According to PBEsol, rhombohedral Hf₂VB₆ [R3̄m, No. 166] has an average linear CTE at room temperature of 5.228 10⁻⁶/K, an average Grüneisen parameter at room temperature of 1.444, a Cp (300 K) of 144.81 J/(mol K) and a S(298.15 K) of 118.98 J/(mol K).
According to PBEsol, orthorhombic In [Cmce, No. 64] has an average linear CTE at room temperature of 21.01 10⁻⁶/K, an average Grüneisen parameter at room temperature of 1.683, a Cp (300 K) of 25.50 J/(mol K) and a S(298.15 K) of 51.76 J/(mol K). Measurements on In (I4/mmm) find a Grüneisen parameter of 2.48 (295 K, thermodynamic) and a heat capacity of 26.7 J/(mol K) (298 K). Measurements on In (fct, I4/mmm) find a linear thermal expansion coefficient of 32.4 10⁻⁶/K. Measurements on In (tetragonal) find a standard entropy of 57.8 J/(mol K) (298 K, uncertain).
At the PBEsol, quasi-harmonic to first order, at constant pressure, with the electrons' part, if any level, orthorhombic LaPdGe [Imm2, No. 44] shows a PBEsol specific heat at constant pressure at room temperature of 76.2 J/(mol K).
At the PET-OMAD-S (machine-learned potential) level, Heusler TiRu₂Al shows a frequency of the lowest Γ-point optical mode (negative values denote imaginary frequencies) of 213.5 cm⁻¹, an average linear CTE at room temperature of 7.865 10⁻⁶/K, an average Grüneisen parameter at room temperature of 1.745, a Cp (300 K) of 91.20 J/(mol K) and a S(298.15 K) of 103.56 J/(mol K).
According to r²SCAN, harmonic, at constant volume, rhombohedral AgScS₂ [R3̄m, No. 166] has a harmonic heat capacity CV at 298 K (r2SCAN) of 93.2 J/(mol K).
At the PET-OMAD-S (machine-learned potential) level, tetragonal IrCuAl₂ [P4/mmm, No. 123] shows a frequency of the lowest Γ-point optical mode (negative values denote imaginary frequencies) of 122.4 cm⁻¹, an average linear CTE at room temperature of 12.79 10⁻⁶/K, an average Grüneisen parameter at room temperature of 2.267, a Cp (300 K) of 92.76 J/(mol K) and a S(298.15 K) of 116.68 J/(mol K).
According to PBEsol, harmonic, rhombohedral Be₂NH [R3̄m, No. 166] has a ratio of upper to lower edge frequency of the lowest phonon band gap (PBEsol, 1 if no gap) of 2.07, an E_ZPE from PBEsol phonons of 134.3 meV atom⁻¹, a phonon entropy at 298 K calculated with the PBEsol functional of 27.2 J/(mol K) and a harmonic Cv(298 K) from PBEsol of 48.8 J/(mol K).
According to PET-OMAD, quasi-harmonic to first order, at constant pressure (on a structure that the potential relaxed and DFT didn't), beta1-NiZn [P4/mmm] has a constant-pressure heat capacity at room temperature from a machine-learning potential of 47.8 J/(mol K).